CoFeTa4O12 (cobalt iron tantalum oxide) in Cmmm, #65 by r2SCAN+U (remark: without LO-TO splitting) → highest zone-center phonon 889 cm-1
orthorhombic barium silicide (100) in Pnma, #62, Ba-terminated, with Si beneath by DFT-r2SCAN → surface energy 0.53 J/m2
SrRuO3 (monostrontium ruthenate) in R-3c, #167 by DFT-r2SCAN → shear modulus 69.2 GPa, Young's modulus 185 GPa, Poisson ratio 0.34, density 6.48 g/cm³, universal anisotropy index 0.25 [expt.: SrRuO3 (Pnma): shear modulus 60.1 GPa (sound velocities), Young's modulus 161 GPa (sound velocities), Poisson's ratio 0.343 (polycrystal, 97% dense, ultrasonic pulse-echo); SrRuO3 (orthorhombic, Pnma): density 6.484 g/cm³]
C8H5NO8U in C2/c, #15 by r2SCAN+rVV10 shifted to the HSE06 gap → refractive index at long wavelengths 1.75, electronic permittivity 3.05, refractive index at 589 nm 1.78, birefringence at long wavelengths 0.194, birefringence at 589 nm 0.218, Abbe number 31
BaIrGa intermetallic in P4/nmm, #129 by r2SCAN+rVV10 → colour CIELAB (L*) 72, colour CIELAB (a*) 6, colour CIELAB (b*) -1, colour CIELAB (C*) 6
Sr4Fe3IrO12 (strontium iron iridium oxide) in P4/m, #83 by r2SCAN+U → magnetisation 0.34 T
diamond cubic elemental silicon in Fd-3m, #227, hydrogen–carbon complex (H_i–C_i) by DFT-r2SCAN → transition level above valence band (+1/0) 0.32 eV, transition level above valence band (0/-1) 0.81 eV
La5Ni2As in I4/mcm by DFT-r2SCAN → electrons per atom (filled shells, As 4s) 1.5, band centre from the Fermi level (filled shells, As 4s) -10.79 eV, electrons per atom (filled shells, As 4p) 3.8, band centre from the Fermi level (filled shells, As 4p) -2.91 eV
Ac2O2S in P-3m1, #164 by r2SCAN shifted to the HSE06 gap → onset of direct absorption at 1 per μm 4.31 eV, calculated onset above band gap 0.19 eV, onset of direct absorption at 10 per μm 4.93 eV, direct absorption at 589 nm 0.00 per μm, efficiency of an ideal solar cell 0.5 μm thick by direct absorption 0.0 %
CaGaGeH in P3m1, #156 by r2SCAN+rVV10 → magnetic moment 0.00 μB/atom
MnNi3Co intermetallic in I4mm, #107 by SevenNet-l3i5 (machine-learned potential) → volume 11.2 Å³/atom
Cu2ZnSI2 in Cmc21, #36 by r2SCAN+rVV10 → mean Bader charge (Cu) 0.41 e, mean Bader charge (Zn) 0.88 e, mean Bader charge (S) -0.90 e, mean Bader charge (I) -0.40 e
Be10O7N2 in R3m by DFT-r2SCAN → magnetic moment 0.00 μB/atom
MnSc2Se4 (manganese scandium selenide) in Fd-3m, #227 by DFT-r2SCAN → energy above hull 0.0 meV/atom, cohesive energy 4.74 eV/atom, density 4.45 g/cm³
BaYSb (barium yttrium antimonide) in I4/mmm, #139, no spin by DFT-r2SCAN → density 5.30 g/cm³, cohesive energy 3.90 eV/atom, states at Fermi level 1.589 per eV per atom
ordered Mg0.5Zn0.5Se in Cm, #8, substitutional vanadium on the magnesium site, site 2a at 0.25 0 0.74 by r2SCAN+rVV10 with HSE06 band edges → unpaired electrons (charge +1) 2, unpaired electrons (charge 0) 3
SrRhGa6 in P4/mmm by WC → formation energy -0.48 eV/atom
LiVSeS in P63mc, #186 by DFT-HSE06 → calculated least direct gap 1.56 eV
Fe3CoPd2Ni6 intermetallic in P4mm, #99, +1.5% biaxial strain in the (110) plane by DFT-HSE06 → density of states within about 0.4 eV of the Fermi level 0.282 states/eV per atom, spin polarisation near the Fermi level -24.72 %, largest spin moment on one atom 3.577 μB
ZnSnSbAs in Cc, #9, antisite antimony on the arsenic sublattice (SbAs), in the growth that favours it most by r2SCAN+rVV10 with HSE06 band edges → formation energy with Fermi level at valence band top (charge +1) 0.67 eV, formation energy with Fermi level at valence band top (charge 0) 0.12 eV
InSnTe (indium tin telluride) in R-3m, #166 by DFT-HSE06 → calculated band gap 0.33 eV
InxAl1−xAs (x = 0.5625)/In0.25Al0.75As0.75Sb0.25 heterojunction on InP(001) by HSE06 + spin-orbit coupling → electron barrier from the first layer into the second 0.461 eV, hole barrier from the first layer into the second -0.165 eV, calculated first layer's gap 1.293 eV, calculated second layer's gap 1.589 eV
Zr7O11N2 in P1, #1 by DFT-r2SCAN → shear modulus 94.7 GPa, Young's modulus 246 GPa, Poisson ratio 0.30, density 5.96 g/cm³, hydrostatic bulk modulus 205 GPa, universal anisotropy index 0.82
CaRuCuSi2 (calcium ruthenium copper silicide) in I-4m2, #119 by DFT-r2SCAN → elastic constant (C11) 189 GPa, elastic constant (C12) 67.4 GPa, elastic constant (C13) 87.2 GPa, elastic constant (C33) 180 GPa, elastic constant (C44) 78.1 GPa, elastic constant (C66) 64.0 GPa
Cs2LiRuH6 in P-3m1 by DFT-HSE06 → calculated least direct gap 2.50 eV
orthorhombic Sr2Si in Pnma, Al on Si's site, in the growth that favours it most by r2SCAN with HSE06 band edges → formation energy with Fermi level at valence band top (charge +1) 0.27 eV, formation energy with Fermi level at valence band top (charge 0) 0.48 eV, formation energy with Fermi level at valence band top (charge -1) 1.08 eV
orthorhombic tritantalum pentanitride by OFR2 → formation energy -1.20 eV/atom [expt.: formation enthalpy -849.8 kJ/mol, or -1.101 eV/atom (powder, high-temperature oxide melt drop solution calorimetry)]
Ga4SnSb2Te in I-42m, #121 by DFT-HSE06 → calculated least direct gap 0.79 eV, calculated band gap with spin-orbit coupling 0.56 eV, calculated least direct gap with spin-orbit coupling 0.56 eV
Rb2CoPt2S4 (rubidium cobalt platinum sulfide) in C2/m, #12 by r2SCAN+rVV10 → distance to the next valence band of its spin 0.36 eV
LiTiI4 in P2/m by r2SCAN+U+rVV10 → nearest neighbours (Ti–I) 2.78 Å, nearest neighbours (Li–I) 2.91 Å
Zr4AgN2 (zirconium silver nitride) in Cmcm, #63 by DFT-r2SCAN → mean Bader charge (Zr) 1.45 e, mean Bader charge (Ag) -1.82 e, mean Bader charge (N) -1.98 e
Ti2VPd in Fm-3m by DFT-r2SCAN → largest atomic moment 1.77 μB, magnetisation 0.23 T, size of the spin polarisation at Fermi level 36 %, lead of parallel spins over the best other order 95 meV per magnetic atom